DFT results

formula & space group & case & method & remark & result & measured \\
\hline
zinc-blende BP & - & uniaxial [111] strain of +2.4% & PBE0 & - & calculated smallest direct gap 4.648 eV & BP (F-43m): smallest direct gap = 4.25 eV (film, photo- and electroreflectance) \\
GaTaO4 & I4_1md & - & r2SCAN+rVV10 & - & energy of formation -2.7 eV/atom & - \\
MgCd2Te3 & P3m1 & - & PET-OMAD-S (machine-learned potential) & - & elastic constant C44 9.97 GPa; Poisson's ratio (Hill average) 0.361; longitudinal speed of sound in a polycrystal 3.245 km/s; transverse speed of sound in a polycrystal 1.515 km/s; elastic Debye temperature 156.9 K & - \\
MnAsO4·H2O & C2/c & - & PBEsol+DMFT at 600 K & - & magnetic ions' share of the states at the poorer edge of the gap by DMFT, taken as 0 if there is no gap or a wide band sets it 66 %; mean lasting moment of the Mn atoms by DMFT 3.9 μB & - \\
BaZnO2 & P3_121 & - & r²SCAN & - & energy of formation -2.3 eV/atom & - \\
hexagonal GaS & - & - & G₀W₀@r2SCAN & - & calculated excess of the least direct gap over the band gap by G0W0, before the exciton 0.23 eV & - \\
CrTaO4 & Cmmm & in-plane biaxial strain of -3%, (001)-oriented, i.e. {001} in the tetragonal setting & GGA-PBEsol & - & largest spin moment on one atom 2.743 μB & - \\
Sr3Pb4Te7 & R3 & - & HSE & - & calculated band gap 2.2 eV & - \\
DyScOS2 & P4/nmm & - & r²SCAN & - & energy of formation -2.8 eV/atom & - \\
FeAsS & Fdd2 & - & r²SCAN & - & density 6.32 g/cm³; energy above competing phases 19 meV/atom; cohesive energy 3.84 eV/atom & FeAsS (arsenopyrite, P21/c): density = 6.07 g/cm³ (natural mineral) \\
Nb6AlTe & Pm-3 & - & r²SCAN & - & energy of formation -0.3 eV/atom & - \\
ferroelectric KH2AsO4 & - & - & HSE & - & calculated band gap 6.1 eV & - \\
Hf3SnSe8 & P-3m1 & sheet, 2 layers & r2SCAN+rVV10 & - & cleavage energy 0.3 J/m2 & - \\
Fe2O3 & C2/c & - & r2SCAN+U & - & net moment 0.5 μB/atom & Fe2O3 (γ, spinel with vacant octahedral sites, Fd-3m): saturation moment per atom = 0.495 μB (per Fe8/3O4 formula unit) \\
rock-salt YS & - & under biaxial strain of -0.8% in the (001) plane & PET-OMAD-S (machine-learned potential) & - & energy relative to the unstrained cell 2.203 meV/atom; mean in-plane stress, positive in tension -2.215 GPa & - \\
BaAg2O4 & I41/a & - & r²SCAN & - & density 6.55 g/cm³; energy above competing phases -90 meV/atom; cohesive energy 3.81 eV/atom & - \\
beta-CrO(OH) & Pmn2_1 & - & a learned potential, quasi-harmonic to first order, on a structure that the potential relaxed and DFT didn't & - & thermal expansion along c at 300 K by a learned potential 5.5 10⁻⁶/K & linear thermal expansion coefficient = 11 10⁻⁶/K (300 to 700 K, synchrotron X-ray diffraction) \\
KCdBi2 & I4/mmm & - & r²SCAN & - & energy of formation -0.3 eV/atom & - \\
BiScInN3 & I4mm & - & PET-MAD-S 1.6 (machine-learned potential) & - & lowest optical phonon at the zone centre (negative if imaginary) 86.41 cm⁻¹ & - \\
NaCdSi & P4/nmm & - & r²SCAN & - & resistivity times mean free path, ρλ (along c) 46.87 10⁻¹⁶ Ω m² & - \\
L12 ScIr3 & Pm-3m & (111) surface, 9.0 Å film & GGA-PBEsol & - & surface energy 2.3 J/m2 & - \\
Sn5Ge3O8 & Cm & - & rev-vdW-DF2 & - & volume 17 Å³/atom & - \\
Cu on Ir(111) at 100 Pa and 250 °C & - & - & VASP (RPBE) & - & lowest exchange energy with the second layer 0.69 eV; barrier of O + H 1.05 eV; log10 of the cleaning time in seconds -0.64 & - \\
Eu5Nb4O16(AsO4) & C2/c & - & r²SCAN & the magnetic order is undecided & net moment 1.0 μB/atom & - \\